DFT results

| Formula | Symmetry | System | Theory | Remark | Result | measured |
|---|---|---|---|---|---|---|
| monoclinic TlInS2 | - | - | r2SCAN+rVV10 | - | average atomic basin volume of thallium from Bader analysis 30.0 Å³; average atomic basin volume of indium from Bader analysis 18.3 Å³; average atomic basin volume of sulfur from Bader analysis 29.8 Å³ | - |
| BaCdAs2O7 | P-1 | - | r²SCAN | - | conduction-band effective mass 0.42 mₑ | - |
| I41/a SrMoO4(001) on P4/nmm Ba2OTe(001) | - | - | r2SCAN+rVV10 with HSE06 band edges | - | valence band step from the substrate to the film -3.64 eV; conduction band step from the substrate to the film -0.87 eV | - |
| Fe7Co2 | P-3m1 | (01-13) surface | r²SCAN | - | surface energy per unit area 2.61 J m⁻² | - |
| LiMg4Ru2H13 | P63/mmc | - | r2SCAN + SOC | - | valence-band spin splitting Δv 0.00 meV; valence-band spin-splitting coefficient α 0.00 eV Å; CB spin splitting 0.00 meV; linear spin-splitting coefficient of the conduction band 0.00 eV Å | - |
| Y2S2BrCl | Pmm2 | - | HSE06 | - | calculated smallest valence-to-conduction band separation at the same k-point 3.88 eV; calculated energy gap including spin-orbit interaction 3.86 eV | - |
| tetragonal NbO(PO4) | - | electrons in the conduction band | r2SCAN + SOC | - | Seebeck coefficient (1e+18 cm⁻³ doping, 600 K) -804 uV/K; Seebeck coefficient (1e+19 cm⁻³ doping, 600 K) -606 uV/K; Seebeck coefficient (1e+20 cm⁻³ doping, 600 K) -409 uV/K; Seebeck coefficient (1e+21 cm⁻³ doping, 600 K) -219 uV/K | - |
| fcc Cu(111)/cubic K2O(111) | - | - | r2SCAN+rVV10 | - | closest atomic contact across the interface 3.09 Å; interfacial dipole energy 2.72 eV | - |
| YWN3 | C2/c | N vacancy, site 8f at 0.13 0.24 0.15 | DD-RSH-CAM | further charges may be stable | (+2/+1) level relative to the valence band maximum 1.11 eV; (+2/+1) level's depth below the conduction band minimum 2.64 eV; (+1/0) level relative to the valence band maximum 2.77 eV; (+1/0) level's depth below the conduction band minimum 0.98 eV | - |
| BaVS3 | Pm-3m | - | mBEEF | doubtful | atomic volume 21.8 Å^3/atom | BaVS3 (P63/mmc): volume = 22.06 Å³/atom (diffraction) |
| Ga3AlN2Sb2 | Cmm2 | lattice fixed to that of Ga3AlN2As2 | PET-OMAD-S (machine-learned potential) | - | min. optical phonon freq. at Γ (imag. as negative) 44.21 cm⁻¹ | - |
| CuPt-ordered InAlP2 | R3m | - | HSE06 | - | calculated band gap 2.06 eV | Al0.5In0.5P (alloy, F-43m): smallest direct gap = 2.61 eV (film, 6e+17 carriers per cm³, p-type cladding layer in laser structure, photoreflectance) |
| Sn3Pb3S2Se4 | C2 | -0.5% biaxial strain parallel to (010) | PET-OMat-S (machine-learned potential) | - | atomic volume 27.9 Å^3/atom | - |
| Zn3Al2S6 | R3 | - | r²SCAN | - | atomic volume 20.7 Å^3/atom | - |
| RbAg3Au2 | P6/mmm | (30-31) facet | r²SCAN | - | surface energy per unit area 0.66 J m⁻² | - |
| C4H16As2N2O8 | P21/c | - | r2SCAN+rVV10 | - | 2p orbital population per C atom (occupied states) 2.9; occupied C 2p band center relative to the valence band maximum -4.50 eV; 1s orbital population per H atom (occupied states) 0.5; occupied H 1s band center relative to the valence band maximum -5.24 eV; 4s orbital population per As atom (occupied states) 0.6; occupied As 4s band center relative to the valence band maximum -8.38 eV | - |
| kotoite-type Mg3(BO3)2 | - | beryllium-on-boron substitution, at the defect's most favorable μ limit | r2SCAN with HSE06 band edges | - | energy of defect formation with the Fermi level at the gap centre 0.29 eV | - |
| Cs4OsO4 | I4/m | - | HSE06 | - | maximum absolute site-projected moment within Os spheres 0.86 μB; maximum absolute site-projected moment within O spheres 0.13 μB | - |
| BaAg2Br4 | I-42d | - | r2SCAN+rVV10 | - | 4d orbital population per Ag atom (occupied states) 9.9; occupied Ag 4d band center relative to the valence band maximum -2.18 eV; 5p orbital population per Ba atom (occupied states) 6.0; occupied Ba 5p band center relative to the valence band maximum -11.98 eV; 4p orbital population per Br atom (occupied states) 5.7; occupied Br 4p band center relative to the valence band maximum -2.28 eV | - |
| GeTeSe | Immm | - | r2SCAN+rVV10 | - | average on-site force constant of Ge 166 N/m; average on-site force constant of Te 96 N/m; average on-site force constant of Se 94 N/m | - |
| KIrS2 | R-3m | - | PET-MAD-S 1.6+D3(BJ) (machine-learned potential) | without LO-TO splitting | highest optical phonon frequency at Γ 317 cm⁻¹ | - |
| ScHfPt6 | R-3m | - | the RPA on formation and cohesion (on r2SCAN's orbitals) | - | RPA atomization energy per atom 6.61 eV atom⁻¹; random-phase-approximation (RPA) formation energy -1.14 eV atom⁻¹ | - |
| MnSiPO | Pmc21 | - | r²SCAN | - | bulk elastic modulus 60 GPa | - |
| Sr4Ti4O11 | Amm2 | - | r²SCAN | - | total magnetic moment per atom 0.10 μ_B/atom | - |
| AlSn4Sb5 | R3m | - | HSE06 | - | calculated smallest valence-to-conduction band separation at the same k-point 0.78 eV; calculated energy gap including spin-orbit interaction 0.35 eV; calculated lowest direct energy gap with spin–orbit effects 0.63 eV | - |
| Ti6Ge | C2/c | - | r²SCAN | - | density 5.06 g/cm³; E_hull (compound itself excluded from the hull) 31 meV per atom; atomisation energy per atom 4.83 eV atom⁻¹; electronic density of states at the Fermi level N(EF) 0.76 per eV per atom | - |
| Li16Zn8Al16Se37S2 | P1 | (1-10) facet | r2SCAN+rVV10 | may be polar | surface energy per unit area 0.81 J m⁻² | - |
| InSe(0001) [P-6m2]/cubic PbS(111) | - | - | r2SCAN+rVV10 with HSE06 band edges | - | valence band step from the substrate to the film -1.05 eV | - |
| K3NaMoWO8 | P3m1 | ε_[11-20] = -0.5%, uniaxial | r²SCAN | - | atomic volume 17.0 Å^3/atom | - |
| junction between AlGaN (31.25% Al) and In0.0625Al0.6875Ga0.25N grown on Al0.75Ga0.25N(0001) | - | - | HSE06 + SOC | - | conduction band step from the first layer to the second layer 0.223 eV; calculated band gap of the first layer 3.940 eV; calculated band gap of the second layer 4.289 eV | - |
| Ag2SnTiS4 | Pmn21 | (010) surface, 13.1 Å film | HSE06 | - | calculated direct band gap 1.911 eV | - |
| VRh3 | Pm-3m | (111) surface, ending in VRh3 over VRh3 | r²SCAN | - | isotropic surface stress f (tensile positive) 1.8 N/m | - |